{"formula": "Al7Ni5Ca", "sg": "Imm2", "xc": "r²SCAN", "field gradient Vzz (Ca) [×10²¹ V/m²]": -0.53, "field gradient's asymmetry (Ca)": 0.94, "quadrupole coupling size (Ca) [MHz]": 0.521, "highest NQR line (Ca) [MHz]": 0.101}
{"formula": "Sr2NiReO6", "sg": "I4/m", "xc": "r²SCAN+U", "log moment slope with log volume": 0.00, "hydrostatic bulk modulus [GPa]": 156}
{"formula": "rock-salt LaAs", "xc": "r²SCAN+rVV10", "bulk over shear modulus": 1.60, "longitudinal sound speed [km/s]": 4.68, "transverse sound speed [km/s]": 2.73, "mean sound speed [km/s]": 3.03, "Debye temperature [K]": 292, "minimum lattice thermal conductivity [W/(m K)]": 0.59}
{"formula": "BiPdMg2", "sg": "P4/mmm", "xc": "r²SCAN", "states at Fermi level with spin-orbit coupling [per eV per atom]": 0.38}
{"formula": "Cd6S2Se3Te", "sg": "Cm", "xc": "SCAN+rVV10", "hole mass (harmonic mean over directions) [m_e]": 0.272}
{"formula": "SnMgAg2S4", "sg": "I-4", "case": "point defect H_i", "xc": "r²SCAN with HSE06 band edges", "remark": "further charges may be stable", "transition level above valence band (+1/-1) [eV]": 1.53, "transition level below conduction band (+1/-1) [eV]": 0.39}
{"formula": "ZnPtRhFe", "sg": "F-43m", "xc": "r²SCAN", "log moment slope with log volume": 0.42, "hydrostatic bulk modulus [GPa]": 208}
{"formula": "HfCl4", "sg": "I-42m", "case": "same cell size and shape as TiCl4", "xc": "r²SCAN+D3(BJ)", "theoretical band gap [eV]": 5.10}
{"formula": "ordered TaMoSe3.5Te0.5", "sg": "Pm", "case": "neutral point defect Mo_Ta (next to 4 Se and 2 Te), 24-atom simulation cell, with respect to the elemental phases", "xc": "r²SCAN", "remark": "doubtful: it includes the strain energy of another functional's geometry", "formation energy [eV]": 0.29}
{"formula": "Ag2TeO4", "sg": "C2/m", "case": "at 300 K", "xc": "r²SCAN", "median speed (heat carriers along the best direction) [km/s]": 3.0, "median lifetime (heat carriers along the best direction) [ps]": 1.4}
{"formula": "Ti2RuNiAl2", "sg": "P-6m2", "xc": "GGA-PBEsol", "lowest optical phonon at the zone centre (negative if imaginary) [cm⁻¹]": -66.71}
{"formula": "TbNd2Rb3Te6", "sg": "C2/m", "xc": "r²SCAN+rVV10", "remark": "4f levels left out", "energy above hull [meV/atom]": 0.0, "density [g/cm³]": 5.32}
{"formula": "Pt2AgZn", "sg": "P4/mmm", "case": "at 6 GPa", "xc": "HISS", "volume [Å³/atom]": 14.7}
{"formula": "Cu2Pt3Fe4", "sg": "C2/m", "xc": "PBEsol+DMFT", "largest lasting moment of a d shell in the paramagnet [μB]": 2.466, "largest instantaneous moment of a d shell [μB]": 2.729}
{"formula": "γ-GeSe", "sg": "P63mc", "xc": "r²SCAN+rVV10", "volume [Å³/atom]": 23.7, "experiment": "GeSe (Pnma): volume 22.57 Å³/atom (diffraction)"}
{"formula": "Au2Ir2La5", "sg": "Cmce", "xc": "r²SCAN", "resistivity times mean free path along worst axis [×10⁻¹⁶ Ω m²]": 29.9}
{"formula": "a-(Ti0.65Zr0.27Si0.08)O2", "xc": "r²SCAN+rVV10", "remark": "a learned potential made the glass", "density [g/cm³]": 4.32}
{"formula": "Ti4CrN5", "sg": "I4/mmm", "xc": "r²SCAN", "formation energy [eV/atom]": -1.71}
{"formula": "V2MgS4", "sg": "Fd-3m", "case": "moments aligned in the same direction", "xc": "DFT-LDA", "magnetic moment [μB/atom]": 0.57}
{"formula": "Sn2ZrTe6", "sg": "P-31m", "xc": "optB88-vdW", "formation energy [eV/atom]": -0.33}
{"formula": "MoAgBrCl6", "sg": "P1", "xc": "r²SCAN+rVV10", "electrons per atom (filled shells, Ag 4d)": 9.7, "band centre from the valence band top (filled shells, Ag 4d) [eV]": -2.57, "electrons per atom (filled shells, Mo 4d)": 4.5, "electrons per atom (filled shells, Br 4p)": 5.4, "band centre from the valence band top (filled shells, Br 4p) [eV]": -1.09, "electrons per atom (filled shells, Cl 3p)": 5.2}
{"formula": "PuIn2RbBr6", "sg": "P1", "xc": "r²SCAN+rVV10", "sizes of spin moments (with spin-orbit coupling, Pu) [μB]": 4.63}
{"formula": "Sr2BaO3", "sg": "Immm", "case": "electron transport", "xc": "r²SCAN+SOC", "Seebeck coefficient at 300 K (doping 1e+18 per cm³) [μV/K]": -495, "Seebeck coefficient at 300 K (doping 1e+19 per cm³) [μV/K]": -303, "Seebeck coefficient at 300 K (doping 1e+20 per cm³) [μV/K]": -139, "Seebeck coefficient at 300 K (doping 1e+21 per cm³) [μV/K]": -35}
{"formula": "In3GaSe4", "sg": "P3m1", "case": "-2.4% uniaxial strain along [11-20], other dimensions held", "xc": "PET-OMat-S+D3(BJ) (machine-learned potential)", "energy relative to the unstrained cell [meV/atom]": 3.592, "uniaxial stress, positive in tension [GPa]": -1.752}